We ran r2SCAN on PtSi in P4/nmm and found that its ω<sub>p</sub> is 4.65 eV, its RMS Fermi velocity is 10.3 ×10⁵ m/s, its ρ<sub>0λ</sub> product is 24.3 ×10⁻¹⁶ Ω m², its minimum unscreened plasma frequency is 4.59 eV, its largest principal plasma frequency is 4.76 eV and its ρ × λ (best axis) is 22.1 ×10⁻¹⁶ Ω m². Experimentally, PtSi (Pnma) has a plasma energy of 3.69 eV (film, IR ellipsometry).
When CrSr<sub>2</sub>BaF<sub>8</sub> in P-1 is calculated with PBEsol+SOC, the highest spin moment of any atom is 3.638 μ_B and the maximum on-site orbital magnetic moment (absolute value) is 0.022 μ_B.